Computed values

[r2SCAN] zirconium zinc antimonide ZrZnSb2 [Amm2, #38]: calculated band-gap energy = 0.00 eV
[MS2] VPt [P4/mmm]: calculated band-gap energy = 0.00 eV
[r2SCAN+U] Fe3Li4O16V3W2 [P1, #1]: calculated band-gap energy = 0.71 eV
[HSE06] Hf3S2Se3Te [P3m1]: calculated band-gap energy = 0.00 eV
[HSE06] scheelite-type O4PbW: calculated band-gap energy = 4.43 eV [observed: optical gap 4.3 eV (exciton peak from polarized reflectivity)]
[HSE06+D3] VSe2 [P-6m2], sheet, 1 layer: calculated band-gap energy = 0.81 eV
[HSE06] In2SnGeBr6 [P4mm]: calculated band-gap energy = 1.00 eV
[rev-vdW-DF2] ClISn [Pnma, #62], +1% uniaxial strain along [010]: calculated band-gap energy = 2.28 eV